DFT results

Task: estimate the r²SCAN result for Ra2EuUO6 in P21/c.
Answer: formation enthalpy -3.33 eV atom⁻¹

Q: What does r²SCAN give for rhombohedral Ru3Ni2 in #166?
A: The magnetic moment is 0.29 Bohr magnetons per atom.

Q: What does r²SCAN give for a Cd_Hg center in orthorhombic Mg3HgSe4 in #31 (sublattice concentration 1/4)?
A: The a-axis lattice constant is 8.498 Å, the cell parameter along the b axis is 7.359 Å, the c lattice constant is 6.914 Å, the average nearest-neighbor distance at the 4-coordinate dopant site is 2.661 Å and the relative variation of the volume per atom is -0.137 %.

Task: estimate the RPBE result for the (0 0 1) facet of orthorhombic In3Te in #74.
Answer: surface energy 0.11 J/m2

Q: What does r2SCAN+rVV10 give for the W-terminated CuAl2-structured W2B(001)/NiAl(110) interface?
A: The work of separation W_sep is 4.42 J/m2, the metal–substrate work of adhesion W_a (not exceeding 2σ_metal) is 4.00 J/m2, the angle of contact is 0 ° and the interfacial distance is 2.19 Å.

Q: What does r²SCAN give for La2Ir2In in Immm?
A: The ε_2^inter(3 eV) is 17 and the ε_2^inter(5 eV) is 8.1.

Q: What does GGA-PBEsol give for cubic CaAl2La in #225?
A: The density of states within about 0.2 eV of the Fermi energy is 0.735 states/eV per atom, the mean Fermi speed is 4.592 10⁵ m/s, the VRH shear modulus G is 32.15 GPa, the Hill Young's modulus E_H is 78.76 GPa, the C11 is 67.10 GPa and the C12 is 37.99 GPa.

Task: estimate the mBEEF result for YSi2 in P6/mmm.
Answer: volume per atom 18.8 Å^3/atom
Measurements on it find a volume of 17.53 Å³/atom (diffraction).